First-principles data

AgNaRb2Se4Ti (#21) by BEEF-vdW -> bulk modulus 17 GPa
Ti8PdAg3 intermetallic (#123) by DFT (r2SCAN) -> bulk modulus 127 GPa
Ba5I4Si (#87) by DFT (r2SCAN) -> bulk modulus 24 GPa
Ca4Al6O13 (I-43m) by DFT (r2SCAN) -> bulk modulus 101 GPa
Zr6CoCu intermetallic (#139) by DFT (r2SCAN) -> bulk modulus 106 GPa
rock-salt strontium telluride by r2SCAN+rVV10 -> bulk modulus 37 GPa [lab value: bulk modulus 40 GPa (powder, high-pressure X-ray diffraction)]
Nb4NiP (niobium nickel phosphide) (#124) by DFT (r2SCAN) -> bulk modulus 206 GPa
Ge4SSe3 (#166) by r2SCAN+rVV10 -> bulk modulus 33 GPa
ScInN2 (P3m1) by SevenNet-l3i5 (machine-learned potential) -> bulk modulus 100 GPa
Y6Mg23Cu intermetallic (#225) by DFT (r2SCAN) -> bulk modulus 43 GPa
LuReN3 (Pnma) by DFT (r2SCAN) -> bulk modulus 279 GPa
palladium tetrafluoride (PdF4) (#43) by DFT (r2SCAN) -> bulk modulus 40 GPa
U2Ti (P6/mmm) by DFT (r2SCAN) -> bulk modulus 138 GPa
cubic Sc2O3 (Ia-3) by DFT-PBE -> bulk modulus 167 GPa [lab value: bulk modulus 154 GPa]
Nb14MoZn intermetallic (#123) by DFT (r2SCAN) -> bulk modulus 175 GPa
Cu24Fe2O15 (copper iron oxide) (#5) by r2SCAN+U -> bulk modulus 79 GPa
A7 P (R-3m) by r2SCAN+rVV10 -> bulk modulus 68 GPa [lab value: bulk modulus 46 GPa (rhombohedral, powder, high-pressure phase, extrapolated to zero pressure, diamond anvil XRD)]
NbTi2MoB4 (niobium titanium molybdenum boride) (#38) by PET-MAD-S 1.6 (machine-learned potential) -> bulk modulus 207 GPa
CdInLiTe4Zn (#82) by DFT (r2SCAN) -> bulk modulus 35 GPa
IrTiCu6 intermetallic (#123) by PET-MAD-S 1.6 (machine-learned potential) -> bulk modulus 159 GPa
Na3Ag3As2 (sodium silver arsenide) (#166) by PET-OMat-S+D3(BJ) (machine-learned potential) -> bulk modulus 37 GPa
KNa3(N3)4 (P422) by DFT (r2SCAN) -> bulk modulus 31 GPa
Ca5Cu2Ag intermetallic (#140) by DFT (r2SCAN) -> bulk modulus 33 GPa
La3InGa2 (P4/mmm) by DFT (r2SCAN) -> bulk modulus 54 GPa
SrZn2Sn2 intermetallic (#12) by DFT (r2SCAN) -> bulk modulus 52 GPa
K2PtTe2 (potassium platinum telluride) (#71) by r2SCAN+rVV10 -> bulk modulus 28 GPa
CdLi2SiTe4 (#121) by PBEsol+D3(BJ) -> bulk modulus 38 GPa
LaNb3O8 (lanthanum niobium oxide) (#51) by DFT (r2SCAN) -> bulk modulus 185 GPa
Zr3Ir intermetallic (#223), at the lattice parameters of Nb3Ir by DFT (r2SCAN) -> bulk modulus 249 GPa
Mg4SSe3 (#31) by r2SCAN+rVV10 -> bulk modulus 53 GPa
La2ScRh4Ge3 (lanthanum scandium rhodium germanide) (#115) by DFT (r2SCAN) -> bulk modulus 130 GPa
CsTe4 (cesium telluride) (#14) by r2SCAN+rVV10 -> bulk modulus 18 GPa